In the laboratory, OsP2 (Pnnm, 6 atoms per cell) shows a unit cell volume of 87.87 Å³.

According to lab measurements, YAl2Ge2 (P-3m1, 5 atoms per cell, diffraction) has a unit cell volume of 102.6 Å³.

In the laboratory, LaH3 (face-centred cubic, Fm-3m, 16 atoms per cell) shows a unit cell volume of 176 Å³.

According to lab measurements, MnS (F-43m, Z = 4, diffraction) has a unit cell volume of 175.6 Å³.